DFT results

| Crystal | Space group | System | Functional | Remark | Result | lab value |
|---|---|---|---|---|---|---|
| orthorhombic Nb5As3 | Pnma, #62 | - | r²SCAN | - | absorption cross section per unit volume of a small sphere in water from 400 to 700 nm 14 μm²/μm³; absorption cross section per unit volume of a small sphere in water from 700 to 1350 nm 4.6 μm²/μm³ | - |
| tetragonal Hf5Ru4Zn | P4/mmm, #123 | - | r²SCAN | - | orbital-resolved DOS at EF for Hf 5d (eV⁻¹ per Hf atom) 0.17; orbital-resolved DOS at EF for Ru 4d (eV⁻¹ per Ru atom) 0.084; orbital-resolved DOS at EF for Zn 3d (eV⁻¹ per Zn atom) 0.004 | - |
| LaCu2 (10-11) on zinc metavanadate (10-1) | - | - | r2SCAN+rVV10 | - | shortest nearest-neighbor distance across the interface 2.03 Å; interface dipole Δ -2.46 eV | - |
| trigonal Pd2InTe3 | P-3m1, #164 | - | HSE06 | - | theoretical band gap 0.0 eV | - |
| trigonal V2WSe4S2 | P3m1, #156 | - | r2SCAN+rVV10 | - | conduction-band effective mass parallel to the ab plane 0.64 m_e | - |
| rhombohedral CuSbSe2 | R3m, #160 | - | r2SCAN+rVV10 | - | exfoliation energy 22.3 meV/Å^2; E_exf 75 meV/atom; single-layer electronic density of states at the Fermi energy 0.20 per eV per atom; single-layer band overlap 0.40 eV; electrostatic potential step across the monolayer 0.25 eV | - |
| triclinic C16H26N2S2 | P-1, #2 | - | r2SCAN+rVV10 | - | volume 9 Å^3/atom | volume 9.67 Å³/atom (293 K, diffraction) |
| CaPd2Sb2 | I4/mmm | - | r²SCAN | - | wavelength of the dip in reflectivity 510 nm; reflectance R(λ_dip) 42 % | - |
| Ga2VBr8 | C2/m | - | r2SCAN+U+rVV10 | - | mean Ga Bader volume 12.6 Å³; mean V Bader volume 12.3 Å³; mean Br Bader volume 36.6 Å³ | - |
| tetragonal SrCuF4 | I4/mcm, #140 | O substituting for F, 1 in 16 | PBEsol | - | total spin moment per cell 3 μB; largest on-site spin moment 0.818 μB | - |
| KSmS2 (10-14) on gallium arsenide (110) | - | - | r2SCAN+rVV10 | - | work of separation W_sep 0.532 J/m^2; shortest nearest-neighbor distance across the interface 2.44 Å; interface dipole Δ -1.32 eV | - |
| chrome carbide (001) on silver(III) oxide (010) | - | - | r2SCAN+rVV10 | - | shortest nearest-neighbor distance across the interface 1.62 Å; interface dipole Δ -1.33 eV | - |
| BeHgGeSe4 | I-4 | - | r²SCAN | - | volume 24 Å^3/atom | - |
| orthorhombic MgPt2Ge | Cmcm, #63 | - | r2SCAN+rVV10 | - | bulk modulus B0 151 GPa | - |
| monoclinic Y4TiO4Se4 | C2/m, #12 | (20-1)-oriented surface, outermost layer Se, subsurface Y | r²SCAN | - | perpendicular relaxation of the outermost selenium atoms away from the slab's central plane 0.00 Å | - |
| tetragonal RbIO4 | I41/a, #88 | - | r²SCAN | - | phonon free energy at 50 K 58 meV/atom; phonon free energy at 100 K 54 meV/atom; phonon free energy at 200 K 36 meV/atom; phonon free energy at 298 K 9 meV/atom; phonon free energy at 600 K -109 meV/atom; phonon free energy at 1000 K -321 meV/atom | - |
| SrYO(BO3) | Pnma | - | r²SCAN | - | electron density-of-states effective mass 0.57 m_e; 300 K effective density of conduction-band states NC 1.1e+19 cm^-3; energy distance from the lowest conduction band to the next 0.22 eV; effective mass of holes 4.0 m_e; hole DOS mass mdh 6.8 m_e; valence band effective density of states Nv at 300 K 4.4e+20 cm^-3 | - |
| tetragonal SrCa2BiN | P4/mmm, #123 | - | r2SCAN+rVV10 | - | volume 25 Å^3/atom | - |
| tetragonal TaNi6Sn | P4/mmm, #123 | - | HISS | - | theoretical band gap 0.0 eV | - |
| tetragonal Cu2AuAl | P4/mmm, #123 | - | r²SCAN | - | DOS at the Fermi level 0.28 per eV per atom | - |
| hexagonal Fe6Al2B | P-62m, #189 | - | r²SCAN | - | mass density 6.40 g/cm3; E_compound − E_competing phases 64 meV/atom; E_coh per atom 4.76 eV per atom; Fermi-level density of states 0.60 per eV per atom | - |
| GaAl3O6 | P-1 | Ga vacancy | r2SCAN with HSE06 band edges | further charges may be stable | emission FWHM at 300 K for hole capture in charge state -3 0.57 eV | - |
| monoclinic Li5ReO6 | C2/m, #12 | Li vacancy, site 4h at 0 0.17 0.5 | r2SCAN with HSE06 band edges | - | 300 K emission peak width (FWHM) for capture of a CBM electron by the 0 charge state 0.72 eV | - |
| rock-salt TaC | Fm-3m | - | PBEsol | without LO-TO splitting | highest optical phonon frequency at Γ 561 1/cm | - |
| tetragonal TaIr2Cu | I4/mmm, #139 | (100)-oriented surface, 5.9 Å film | rev-vdW-DF2 | doubtful: it includes the strain energy of another functional's geometry | surface energy per unit area 3.2 J/m^2 | - |
| TaWMo2C4 | P3m1 | - | r²SCAN | - | basal-plane ρe-ph at 300 K 21.57 micro-ohm cm; phonon-limited electrical resistivity ρc at 300 K 63.14 micro-ohm cm; EPC constant λ 0.428; electronic mean free path at T = 300 K 7.563 nm | - |
| phosphorus (010) on magnesium titanate (0001) | - | - | r2SCAN+rVV10 | - | work of separation W_sep 0.58 J/m^2; shortest nearest-neighbor distance across the interface 2.85 Å; interface dipole Δ -0.47 eV | - |
| tetragonal Y3Ag4 | I4/mmm, #139 | - | r²SCAN | - | orbital-resolved DOS at EF for Y 4d (eV⁻¹ per Y atom) 0.69; orbital-resolved DOS at EF for Ag 4d (eV⁻¹ per Ag atom) 0.025 | - |
| tetragonal Ba2Pd4GeBi3 | P-4m2, #115 | - | r2SCAN+rVV10 | - | ρλ figure of merit along the worst transport axis 44.4 ×10⁻¹⁶ Ω m² | - |
| monoclinic CsLaCoO4 | P21/m, #11 | - | r2SCAN+U | - | electron effective mass along [010] 16 m_e; me* along a 16 m_e | - |
| tetragonal AgBi4F13 | I-4, #82 | - | r²SCAN | - | rate of change of the band gap with pressure -0.4 meV/GPa; theoretical derivative of the band gap with respect to ln V 0.02 eV; theoretical hydrostatic deformation potential of the lowest direct gap (dE/d ln V) 0.19 eV; bulk modulus −V(∂P/∂V) 52.5 GPa | - |
| monoclinic MgMn3O(PO4)3 | P21/m, #11 | - | r2SCAN+U | - | theoretical minimum direct band gap 1.38 eV | - |